Calculations on C2 Ta1 Ti1 V1 (No. 160) with LDA yield an average DOS within approximately ±0.2 eV of the Fermi level of 0.425 states/eV per atom.

Calculations on A15 V3Si (Pm-3n) with LDA yield an average DOS within approximately ±0.2 eV of the Fermi level of 1.480 states/eV per atom.

Calculations on cubic VC with rev-vdW-DF2 yield an average DOS within approximately ±0.2 eV of the Fermi level of 0.570 states/eV per atom and a ⟨v_F⟩ of 4.646 10⁵ m/s.

With rev-vdW-DF2, we obtain for Ag2Ga2SSe3 (P3m1) (on the lattice of In2Ga2SSe3) an average DOS within approximately ±0.2 eV of the Fermi level of 0.405 states/eV per atom.

With LDA, we obtain for LiNi2Sn (Fm-3m) (on the lattice of MgNi2Sn) an average DOS within approximately ±0.2 eV of the Fermi level of 0.635 states/eV per atom, a ⟨v_F⟩ of 5.202 10⁵ m/s and a maximum local spin moment of 0.000 μB.

With PBEsol, we obtain for Si1 W1 (No. 221) an average DOS within approximately ±0.2 eV of the Fermi level of 1.083 states/eV per atom, a ⟨v_F⟩ of 4.761 10⁵ m/s, an unscreened plasma energy averaged over polarisation directions of 8.159 eV and a bulk resistivity × MFP, directional mean of 4.390 10⁻¹⁶ Ω m².

With PBEsol, we obtain for the (111) face of Cu3Au-type VIr3 (4.4 Å film) an average DOS within approximately ±0.2 eV of the Fermi level of 1.256 states/eV per atom.

Calculations on Au1 Ti1 (No. 129) (on the lattice of TiCu) with r2SCAN yield an average DOS within approximately ±0.2 eV of the Fermi level of 0.401 states/eV per atom and a ⟨v_F⟩ of 5.288 10⁵ m/s.

Calculations on white tin (Sn) (at 1.5 GPa) with PBE+SOC yield an average DOS within approximately ±0.2 eV of the Fermi level of 0.446 states/eV per atom and a ⟨v_F⟩ of 12.91 10⁵ m/s.

Calculations on N2 Nb1 Ti1 (No. 187) with r2SCAN yield an average DOS within approximately ±0.2 eV of the Fermi level of 0.459 states/eV per atom, a ⟨v_F⟩ of 3.634 10⁵ m/s, an unscreened plasma energy averaged over polarisation directions of 4.219 eV, an ab-plane unscreened plasma frequency of 3.416 eV, an ω_p ∥ c of 5.482 eV and a bulk resistivity × MFP, directional mean of 11.34 10⁻¹⁶ Ω m². Experimentally, Ti0.5Nb0.5N (alloy, Fm-3m) has a plasma energy of 8.57 eV (film, ellipsometry) and a plasma energy of 8.67 eV (film, ellipsometry).

With PBE, we obtain for D022 NbAl3 (No. 139) (+2% uniaxial strain along [110], other dimensions held) an average DOS within approximately ±0.2 eV of the Fermi level of 0.137 states/eV per atom, an E_strain of 5.733 meV atom⁻¹ and a uniaxial stress (tension positive) of 5.577 GPa.

With WC, we obtain for C1 Mo1 V1 (No. 160) an average DOS within approximately ±0.2 eV of the Fermi level of 0.791 states/eV per atom and a ⟨v_F⟩ of 3.544 10⁵ m/s.